First-principles data

K2MgSnTe4 (space group I-42m); DFT-r2SCAN; volume 35 Å³/atom
tetragonal thallium indium selenide (space group I4/mcm); vdW-DF3-opt2; volume 28 Å³/atom; vs experiment: volume 27.77 Å³/atom (diffraction)
HfZr₂Ru₅B₂ (space group P4/mbm); DFT-r2SCAN; volume 14 Å³/atom
Cs₂TeN₂ (space group R3̄m); MS-PBEl; volume 40 Å³/atom
Sb(PO₄)(OH) (space group P1̄); DFT-r2SCAN; volume 12 Å³/atom
KClF4 (space group I4/mcm); DFT-r2SCAN; volume 17 Å³/atom
gold, under biaxial strain of -1.5% in the (111) plane; DFT-PBEsol; volume 17 Å³/atom; vs experiment: unstrained Au (Fm-3m): volume 16.88 Å³/atom (293 K, diffraction)
K2SrNpBr8 (space group P2/m); r2SCAN+rVV10; volume 38 Å³/atom